Formula & Symmetry & System & measured & Functional & Remark & Result \\
\hline
CuPtCo$_{3}$ & R3m, No. 160 & pressurized to 2.5 GPa & - & r2SCAN & - & electronic DOS in a window of about ±0.2 eV centered on the Fermi energy 0.684 states/eV per atom; degree of spin polarisation around E$_{F}$ -59.48 %; highest spin moment of any atom 1.987 μB \\
HfNiGe2 & Pmn21 & -3% biaxial strain in the (100) plane & - & WC & - & electronic DOS in a window of about ±0.2 eV centered on the Fermi energy 0.384 states/eV per atom \\
LaGa2 & I41/amd & - & - & PBEsol & - & electronic DOS in a window of about ±0.2 eV centered on the Fermi energy 0.786 states/eV per atom; orientationally averaged unscreened plasma frequency 3.773 eV; ω$_{p}$ (basal plane) 3.854 eV; c-axis Drude plasma frequency 3.605 eV; orientation-averaged ρλ product 15.64 10⁻¹⁶ Ω m²; ab-plane ρ × λ 15.24 10⁻¹⁶ Ω m² \\
Cd$_{2}$Fe & Cmcm, No. 63 & - & - & PBEsol & - & electronic DOS in a window of about ±0.2 eV centered on the Fermi energy 0.517 states/eV per atom; degree of spin polarisation around E$_{F}$ -38.50 %; highest spin moment of any atom 2.576 μB \\
ZrHf$_{2}$N$_{2}$ & R3m, No. 160 & pressurized to 2.5 GPa & - & LDA & - & electronic DOS in a window of about ±0.2 eV centered on the Fermi energy 0.454 states/eV per atom \\
CSi7 & Pm & - & - & LDA & - & electronic DOS in a window of about ±0.2 eV centered on the Fermi energy 0.084 states/eV per atom \\
TiW$_{4}$Ta$_{2}$ & R-3m, No. 166 & - & - & HSE06 & - & electronic DOS in a window of about ±0.2 eV centered on the Fermi energy 0.748 states/eV per atom; Hill shear modulus 89.29 GPa; E$_{VRH}$ 239.9 GPa; stiffness matrix element C11 381.1 GPa; stiffness matrix element C12 195.0 GPa; stiffness matrix element C13 181.4 GPa \\
MgIrCuAl & F-43m & - & - & MS2 & - & electronic DOS in a window of about ±0.2 eV centered on the Fermi energy 0.344 states/eV per atom; avg. Fermi velocity v$_{F}$ 8.269 10⁵ m/s \\
WTa6 & I4/mmm & on the lattice of WMo6 & - & r2SCAN & doubtful & electronic DOS in a window of about ±0.2 eV centered on the Fermi energy 0.974 states/eV per atom \\
columbium & Fd-3m, No. 227 & - & Nb (Im-3m): Young's modulus 103 GPa (wire), longitudinal speed of sound 5068 m/s, or 5.068 km/s (293 K); Nb (bcc, Im-3m): shear modulus 37.5 GPa, Poisson's ratio 0.4 (298 K) & LDA & - & electronic DOS in a window of about ±0.2 eV centered on the Fermi energy 0.951 states/eV per atom; Hill shear modulus 48.49 GPa; E$_{VRH}$ 134.0 GPa; energy relative to the body-centred cubic (bcc) structure 190.4 meV atom⁻¹; Poisson's ratio (Voigt–Reuss–Hill average) 0.382; polycrystalline longitudinal sound velocity 5.411 km s⁻¹ \\
CuNbTaHf & F-43m, No. 216 & lattice parameters set to HfTaNbIr values & - & r2SCAN & - & electronic DOS in a window of about ±0.2 eV centered on the Fermi energy 0.796 states/eV per atom; avg. Fermi velocity v$_{F}$ 3.578 10⁵ m/s; orientationally averaged unscreened plasma frequency 4.693 eV; orientation-averaged ρλ product 9.736 10⁻¹⁶ Ω m² \\
MoReS3Se & P3m1 & - & - & LDA & - & electronic DOS in a window of about ±0.2 eV centered on the Fermi energy 0.615 states/eV per atom; highest spin moment of any atom 0.000 μB \\
Sn$_{2}$Ca$_{3}$BaSb$_{4}$ & C2, No. 5 & pressurized to 4 GPa & - & mBEEF & - & electronic DOS in a window of about ±0.2 eV centered on the Fermi energy 0.346 states/eV per atom \\
Ga$_{3}$Co$_{2}$Mg$_{2}$ & C2/m, No. 12 & - & - & MVS & - & electronic DOS in a window of about ±0.2 eV centered on the Fermi energy 0.548 states/eV per atom \\
IrRe$_{3}$ & Pm-3m, No. 221 & (001)-plane biaxial strain: +2%, cell clamped out of plane & - & HSE06 & - & electronic DOS in a window of about ±0.2 eV centered on the Fermi energy 0.521 states/eV per atom; avg. Fermi velocity v$_{F}$ 7.536 10⁵ m/s; total energy per atom referenced to zero strain 29.34 meV atom⁻¹; ⟨σ$_{∥}$⟩ (tension positive) 16.31 GPa \\
SnHgYb & P6$_{3}$mc, No. 186 & - & - & HSE03 & doubtful & electronic DOS in a window of about ±0.2 eV centered on the Fermi energy 0.127 states/eV per atom \\
IrAl2 & Fm-3m & +2% uniaxial strain along [111], other dimensions held & - & r²SCAN-L & - & electronic DOS in a window of about ±0.2 eV centered on the Fermi energy 0.429 states/eV per atom; avg. Fermi velocity v$_{F}$ 8.324 10⁵ m/s; total energy per atom referenced to zero strain 3.745 meV atom⁻¹; tension-positive uniaxial stress 3.949 GPa \\
Sc2ZrO & P63/mmc & (10-10) surface, 5.4 Å film & - & r²SCAN+D3(BJ) & doubtful: the average over energy may be far from the value at the Fermi level itself, and can even change the other way & electronic DOS in a window of about ±0.2 eV centered on the Fermi energy 1.002 states/eV per atom \\
CuRh$_{2}$W(1 0 0) surface & I4/mmm, No. 139 & film 9.6 angstroms in thickness & - & HSE06 & - & electronic DOS in a window of about ±0.2 eV centered on the Fermi energy 0.591 states/eV per atom \\
YNi2B2C & I4/mmm & +2.4% biaxial strain in the (100) plane, other dimensions held & unstrained YNi2B2C (I4/mmm): plasma energy 4.25 eV (reflectance and EELS) & r2SCAN & - & electronic DOS in a window of about ±0.2 eV centered on the Fermi energy 0.533 states/eV per atom; orientationally averaged unscreened plasma frequency 4.603 eV; orientation-averaged ρλ product 10.03 10⁻¹⁶ Ω m²; total energy per atom referenced to zero strain 15.53 meV atom⁻¹; ⟨σ$_{∥}$⟩ (tension positive) 9.182 GPa \\
CrMoIr2 & P2/m & on the lattice of CrFeIr2 & - & LDA & - & electronic DOS in a window of about ±0.2 eV centered on the Fermi energy 0.700 states/eV per atom \\
rutile ruthenia & - & - & - & rev-vdW-DF2 & - & electronic DOS in a window of about ±0.2 eV centered on the Fermi energy 0.580 states/eV per atom \\
Zn$_{6}$ZrLa & P-6m2, No. 187 & - & - & r²SCAN+D3(BJ)-ATM & - & electronic DOS in a window of about ±0.2 eV centered on the Fermi energy 0.479 states/eV per atom \\
PdGa5 & P-62m & - & - & WC & doubtful & electronic DOS in a window of about ±0.2 eV centered on the Fermi energy 0.342 states/eV per atom \\